| crystal | space group | system | measured | theory | remark | result |
|---|---|---|---|---|---|---|
| C14H10IN3O2 | P-1 | - | - | r2SCAN+rVV10 | - | energy above hull 423 meV/atom; cohesive energy 5.04 eV/atom; density 1.95 g/cm³; formation energy with spin-orbit coupling 0.056 eV/atom |
| Na2MgSiTe4 | I-42m | on the lattice of Na2MgSiSe4 | - | r²SCAN | - | lowest optical phonon at the zone centre (negative if imaginary) 70.40 cm⁻¹ |
| a-CoZrP (atomic ratio Co:Zr:P = 60:15:25) | - | - | - | r²SCAN | a learned potential made the glass | harmonic heat capacity (500 K) 0.422 J/(g K); harmonic heat capacity (600 K) 0.427 J/(g K) |
| I-42d AgGaTe2(110) on P-4m2 InGaSb2(112) [zincblende (110)], fit 2 | - | - | - | r2SCAN+rVV10 | - | work of separation 0.95 J/m²; shortest distance across 2.65 Å; interface dipole 0.20 eV |
| K3Na2Hf3Ti4Te14 | P-3m1 | double counting: fixed, bands: r2scan, kelvin: 600 | - | r2SCAN+DMFT at 600 K with a fixed double counting, paramagnetic | - | paramagnet's gap by DMFT 0.0 eV; paramagnet's largest lasting local moment along one axis by DMFT 1.00 μB; largest instantaneous local moment along one axis by DMFT 1.71 μB |
| Sr2CaRhO6 | P2_1/c | - | - | r²SCAN | - | rms displacement along one axis at 298 K (Sr) 0.093 Å; rms displacement along one axis at 298 K (Ca) 0.073 Å; rms displacement along one axis at 298 K (Rh) 0.060 Å; rms displacement along one axis at 298 K (O) 0.096 Å |
| Ba2ZnOsO6 | Fm-3m | - | - | r²SCAN | - | calculated band gap 0.00 eV |
| Ni3GaP3 | Cm | - | - | r2SCAN+rVV10 | - | magnetic moment 0.00 μB/atom |
| Sr2Mg3Si4 | C2/m | - | - | r²SCAN | - | unscreened plasma energy of free electrons 1.94 eV; least unscreened plasma energy over polarisations 1.41 eV; lowest plasmon 13.35 eV; sunlight absorbed by an opaque piece 56 %; daylight through a 10 nm film 27 %; width of hyperbolic range 0.00 eV |
| Ga0.633P0.367N | P63mc | random alloy | - | r²SCAN | The cell didn't keep the structure that is given, since its atoms moved up to 2.7 Å from their sites, so its values are those of a distorted form; Its mixing energy is beyond any such alloy's, so the calculation probably failed | volume 12.2 Å³/atom |
| Rh5Zn3 | Cmmm | - | - | r²SCAN | - | permittivity at 633 nm (ε1) -15; permittivity at 633 nm (ε2) 27 |
| Ca3VN3 | Cmcm | - | volume 16.04 Å³/atom (diffraction) | r2SCANh | - | volume 15.8 Å³/atom |
| GdIr2Si2 | I4/mmm | Ga-for-Si substitution, 1 in 10 | - | HSE06 | not the ground state | substitution energy 0.73 eV |
| Pb3CrO6 | P21 | - | - | HSE06 | - | calculated band gap 2.66 eV |
| Ca3MgAg4 | P4/mmm | - | - | r²SCAN | - | shear modulus 17.1 GPa; Young's modulus 45.5 GPa; Poisson ratio 0.33; density 5.12 g/cm³; hydrostatic bulk modulus 45.4 GPa; universal anisotropy index 0.29 |
| TlSr3NiO6 | C2/c | - | - | r2SCAN+U | - | Curie Weiss temperature 5.2 K |